formula; space group; theory; result; experimental value
AgGa2Zr2; C2/m; r²SCAN; resistivity times mean free path along worst axis 30.4 ×10⁻¹⁶ Ω m²; -
In6Pd3Sr2; P-62m; r²SCAN; "quadrupole coupling size (Pd) 77.8 MHz; highest NQR line (Pd) 23.3 MHz"; -
Ba2InTe5Y; Cmc2_1; r2SCAN+rVV10; "lattice constant a 4.545 Å; lattice constant b 20.228 Å; lattice constant c 14.189 Å"; a = 4.514, b = 20.087, c = 14.093 Å (153 K, X-ray diffraction, on the paper's own axes)
C6NbTi5; P-3m1; SG4; density of states within about 0.4 eV of the Fermi level 0.223 states/eV per atom; -